DFT results

When hexagonal SrTiSn3 (No. 194) is calculated with HSE06, the calculated E_g is 0.0 eV.
When tetragonal discandium carbide (Sc2C) (No. 141) is calculated with HSE12s (remark: doubtful), the calculated lowest direct bandgap is 0.685 eV.
When trigonal Zr3CNS (No. 164) is calculated with r2SCAN, the 4d-projected local density of states at the Fermi level per eV per zirconium atom is 0.50, the 2p-projected local density of states at the Fermi level per eV per carbon atom is 0.055, the 2p-projected local density of states at the Fermi level per eV per nitrogen atom is 0.093 and the 3p-projected local density of states at the Fermi level per eV per sulfur atom is 0.056.
We ran r2SCAN+rVV10 on the (221) surface of RbB5C (P4/m) and found that its E_vac − E_VBM (semilocal DFT) is 3.59 eV and its surface semi-local DFT electron affinity (EA) is 2.36 eV.
When ZrTiSb (I4/mmm) is calculated with r2SCAN, the D(E_F) with spin-orbit interaction is 0.43 per eV per atom.
When rhombohedral Ca2Ni3Sn (No. 166) is calculated with r2SCAN, the interband imaginary permittivity ε″ at 3 eV is 9.2 and the interband imaginary permittivity ε″ at 5 eV is 4.7.
When orthorhombic W3Cr13 (No. 38) is calculated with r2SCAN + spin-orbit coupling, the magnetocrystalline anisotropy constant is 1.51 MJ/m³ and the E_MCA is 0.16 meV per magnetic atom.
When the Pt(Si)–Se(Si) complex in silicon-I is calculated with HSE06, the total spin moment for q = +2 is 0 μ_B and the total spin moment for q = +1 is 1 μ_B.
When orthorhombic HfNb3C4 (No. 65) is calculated with LDA, the electronic DOS in a window of about ±0.4 eV centered on the Fermi energy is 0.338 states/eV per atom.
We ran r2SCAN on orthorhombic Ti3Ta2Al3 (No. 71) and found that its elastic modulus c44 is 106 GPa, its elastic modulus c55 is 78.2 GPa and its elastic modulus c66 is 135 GPa.
When orthorhombic ZrCoCd (No. 63) is calculated with r2SCAN, the formation energy from the elements is -0.2 eV per atom.
We ran r2SCAN+rVV10 on triclinic C9H13CuIN9S3 (No. 2) and found that its bulk-to-shear modulus ratio is 2.45, its speed of sound (longitudinal) is 2.99 km s⁻¹, its transverse elastic wave velocity v_t is 1.54 km s⁻¹, its average speed of sound is 1.72 km s⁻¹, its Debye temperature (Θ_D) is 227 K and its minimum lattice thermal conductivity is 0.66 W m-1 K-1.
When orthorhombic Ta2Nb3W3 (No. 71) is calculated with r2SCAN, the electric field gradient V_zz at Ta is 3.55 ×10²¹ V/m², the Ta quadrupolar asymmetry parameter η_Q is 0.73, the modulus of the tantalum nuclear quadrupole coupling e²Qq/h is 272 MHz and the max. NQR freq. (Ta) is 55.0 MHz.
When monoclinic La8AgGa2 (No. 12) is calculated with r2SCAN, the ρλ along the worst axis is 37.2 ×10⁻¹⁶ Ω m².
When KGdW2O8 (C2/c) (at 600 K) is calculated with r2SCAN, the frequency below which phonons contribute 50% of κ_L in 100 nm grains is 60 cm^-1 and the frequency below which phonons contribute 90% of κ_L in 100 nm grains is 640 cm^-1.
We ran r2SCAN+rVV10 on monoclinic CsLu5Se8 (No. 12) and found that its band center ε_4p − E_VBM of occupied Se states is -1.95 eV.
When a single arsenic impurity atom in orthorhombic LaMnSi2 (No. 63) is calculated with r2SCAN (remark: it replaces Si), the heat of solution ΔH_sol at the solubility limit is 1.22 eV and the volume change ΔV is 3.9 Å³ per solute atom.
When C5H4Br2S4 (P21/c) is calculated with r2SCAN+rVV10 shifted to the HSE06 gap, the long-wavelength refractive index is 2.06, the high-frequency dielectric constant is 4.23, the real part of the complex refractive index at 589 nm is 2.18, the long-wavelength birefringence is 0.388, the birefringence at 589 nm is 0.527 and the Abbe number is 8.9.
When cubic cobalt triphosphide (CoP3) (No. 204) is calculated with LDA, the isotropic shear modulus is 128 GPa, the E_iso is 309 GPa, the isotropic transverse contraction ratio is 0.205, the elastic stiffness c11 is 361 GPa, the elastic stiffness c12 is 81.8 GPa and the elastic stiffness c13 is 81.8 GPa.
We ran r2SCAN on hcp Hf (P63/mmc) and found that its interband imaginary permittivity ε″ at 0.5 eV is 5.8, its interband imaginary permittivity ε″ at 0.75 eV is 28, its interband imaginary permittivity ε″ at 1 eV is 46, its interband imaginary permittivity ε″ at 1.25 eV is 29, its interband imaginary permittivity ε″ at 1.5 eV is 24 and its interband imaginary permittivity ε″ at 2 eV is 26.
When RuSi (P213) is measured, the band gap is 0.26 eV (electrical transport). We ran r2SCAN+DMFT at 600 K with a fixed double counting, paramagnetic on CsCl-type ruthenium monosilicide (No. 221) and found that its gap in the paramagnetic DMFT spectral function is 0.0 eV, its effective mass enhancement from dynamical mean-field theory is 1.10, its DMFT electronic specific heat coefficient per formula unit is 0.4 mJ/(mol K²), its largest equal-time local moment along one axis in DMFT is 1.37 μ_B and its largest PM-state long-lived site magnetic moment along one axis calculated with DMFT is 0.00 μ_B.
We ran r2SCAN shifted to the HSE06 gap on tetragonal LiCaAl3N4 (No. 88) and found that its long-wavelength refractive index is 2.08, its high-frequency dielectric constant is 4.31, its real part of the complex refractive index at 589 nm is 2.13, its long-wavelength birefringence is 0.045, its birefringence at 589 nm is 0.054 and its Abbe number is 29.
We ran r2SCAN on orthorhombic Ti5Pt6Al (No. 65) and found that its atomic volume is 15 Å³/atom.
We ran r2SCAN on hexagonal NaY3SiS7 (No. 173) and found that its electric field gradient V_zz at Na is 0.42 ×10²¹ V/m², its Na quadrupolar asymmetry parameter η_Q is 0.00, its modulus of the sodium nuclear quadrupole coupling e²Qq/h is 1.06 MHz, its max. NQR freq. (Na) is 0.531 MHz, its electric field gradient V_zz at Y is -5.65 ×10²¹ V/m² and its Y quadrupolar asymmetry parameter η_Q is 0.49.